crystal; symmetry; case; method; remark; result; measured
ZrNbN2; Pmma; -; MS-B86bl; -; density of states within about 0.2 eV of the Fermi level 0.435 states/eV per atom; -
Al₄GeO₈; C2/m; -; r2SCAN meta-GGA; without LO-TO splitting; top optical phonon 910 cm⁻¹; -
amorphous SnO2; -; O vacancy, mean over sites; HSE06 hybrid DFT; "this method failed its lab check; a learned potential made the glass; only 1 of 6 sites gave a value"; "transition level above valence band (+2/+1) 2.71 eV; transition level below conduction band (+2/+1) -0.29 eV; transition level above valence band (+1/0) 2.27 eV; transition level below conduction band (+1/0) 0.15 eV; transition level above valence band (0/-1) 3.11 eV; transition level below conduction band (0/-1) -0.82 eV"; -
kyanite (Al₂SiO₅); -; biaxially strained by -1% in the (001) plane; r2SCAN meta-GGA; doubtful: a label or description may not fit the structure that was computed; "hole mass (harmonic mean over directions) 2.315 m_e; energy relative to the unstrained cell 2.614 meV/atom; mean in-plane stress, positive in tension -4.196 GPa"; -
MoO₃(100) (Pnma) with a Co₂Si(001) (Pnma) overlayer; -; -; r2SCAN+rVV10; -; "shortest distance across 1.69 Å; interface dipole -1.79 eV"; -
Ti₂Mn₂Rh₂GeSi; P4̄m2; -; r2SCAN meta-GGA; -; "nearest neighbours (Rh–Si) 2.54 Å; nearest neighbours (Ti–Mn) 2.54 Å; nearest neighbours (Ti–Rh) 2.54 Å; nearest neighbours (Mn–Ge) 2.57 Å"; -
Na2OsO4; P-62m; -; r2SCAN + SOC; The undoped crystal's own electrons and holes change the coefficient by 10 μV/K or more up to 10¹⁹ per cm³ at 600 K and up to 10²⁰ at 900 K, and the second set's often at heavier doping and lower temperature too. Those values hang on the gap, and on giving electrons and holes the same relaxation time. r2SCAN usually makes a gap too narrow. HSE06 gives these bands a gap of 1.79 eV; "undoped conductivity over relaxation time (a, 300 K) 3.5e-05 ×10¹⁸ per Ω m s; undoped conductivity over relaxation time (a, 600 K) 0.0088 ×10¹⁸ per Ω m s; undoped conductivity over relaxation time (a, 900 K) 0.061 ×10¹⁸ per Ω m s; undoped conductivity over relaxation time (c, 300 K) 0.0014 ×10¹⁸ per Ω m s; undoped conductivity over relaxation time (c, 600 K) 0.56 ×10¹⁸ per Ω m s; undoped conductivity over relaxation time (c, 900 K) 4.8 ×10¹⁸ per Ω m s"; -
WMnB2; Amm2; -; r2SCAN meta-GGA; -; volume 9.6 Å³ per atom; -
ZnTlAlSe3Te; P1; -; GLLB-SC; -; calculated smallest direct gap 1.292 eV; -
Sr₂GaGe; Amm2; -; r2SCAN meta-GGA; -; "reflectance (450 nm) 45 %; reflectance (550 nm) 42 %; reflectance (633 nm) 46 %; reflectance (650 nm) 45 %"; -
CaTiN₂; Pna2₁; -; r2SCAN meta-GGA; -; volume 14.7 Å³ per atom; CaTiN2 (Pmmn): volume 13.41 Å³/atom (293 K, diffraction)
Be₄TeO₇; F4̄3m; -; HSE06 hybrid DFT; -; "calculated least direct gap 3.53 eV; calculated band gap with spin-orbit coupling 3.53 eV; calculated least direct gap with spin-orbit coupling 3.53 eV"; -
CsCo2Se2; I4/mmm; -; r2SCAN meta-GGA; -; "nearest neighbours (Co–Se) 2.45 Å; nearest neighbours (Cs–Se) 3.63 Å"; -
BaThN₂; P6₃/mmc; -; r2SCAN meta-GGA; -; "density 8.40 g/cm³; energy above competing phases -91 meV/atom; cohesive energy 5.80 eV/atom"; -
olivine-type LiNiPO₄; -; -; BEEF-vdW; -; energy of formation -1.89 eV per atom; -
LaAuZn; P6₃/mmc; -; r2SCAN meta-GGA; -; "unscreened plasma energy of free electrons 4.30 eV; least unscreened plasma energy over polarisations 4.23 eV; lowest plasmon 12.34 eV; plasmonic quality −ε1/ε2 at 633 nm 1.0; sunlight absorbed by an opaque piece 33 %; daylight through a 10 nm film 39 %"; -